DFT results

Crystal	Space group	Case	Theory	Volume [Å³/atom]	lab value
rhombohedral Pb4SSe3	R3m	-	DFT (PBEsol)	35.5	-
rhombohedral ZnGaAsS	R3m	biaxially strained by +1.5% in the (0001) plane	DFT (PBEsol)	21.5	-
rock-salt PbS	-	biaxially strained by -1% in the (111) plane	r2SCAN0	26.2	unstrained PbS (Fm-3m): volume = 26.06 Å³/atom (250 K, diffraction)
monoclinic Hf2S2SeTe	Cm	under 1 GPa	rev-vdW-DF2	24.3	-
rhombohedral ZrHSCl	R3m	-	r2SCAN+rVV10	17.0	-
orthorhombic Lu2Co2Ga	Immm	-	DFT (PBEsol)	16.6	-
tetragonal VMnRu	I4mm	-	r2SCAN meta-GGA	13.7	-
orthorhombic CsAlCl4	Pnma	-	r2SCAN+rVV10	31.1	volume = 32.35 Å³/atom (diffraction)
hexagonal YRh6Si4	P-6m2	-	r2SCAN meta-GGA	14.4	-
tetragonal Ba2In2Sn5	P4/mmm	-	r2SCAN meta-GGA	31.1	-
hexagonal ScAgAl	P-6m2	-	r2SCAN meta-GGA	18.8	-
monoclinic Ba2SrCaTe4	P2/m	-	HSE06 hybrid DFT	39.2	-